Computed values

Task: estimate the r2SCAN+U result for CrCaF$_{5}$ (C2/c).
Answer: volume 14.1 Å³/atom
Measurements on it find a volume of 14.11 Å³/atom (diffraction).

Q: What does r2SCAN with HSE06 band edges give for O vacancy in Ba4B2ON4 (Cmce) (remark: further charges may be stable)?
A: The zero phonon line (electron capture at charge +2) is 2.16 eV, the relaxation energy (electron capture at charge +2) is 0.62 eV, the mean phonon energy (electron capture at charge +2) is 42 meV, the lower bound on the Huang Rhys factor (electron capture at charge +2) is 14.6, the classical barrier to nonradiative capture (electron capture at charge +2) is 0.96 eV and the emission peak if radiative (electron capture at charge +2) is 1.54 eV.

Task: estimate the DFT-r2SCAN result for InZn$_{7}$Cu$_{5}$ (Imm2).
Answer: resistivity times mean free path along worst axis 18.3 ×10⁻¹⁶ Ω m²

Task: estimate the DFT-r2SCAN result for NbTi$_{4}$C$_{3}$N$_{2}$ (R$\bar{3}$m).
Answer: mean interband ε2 from 800 to 2500 nm 23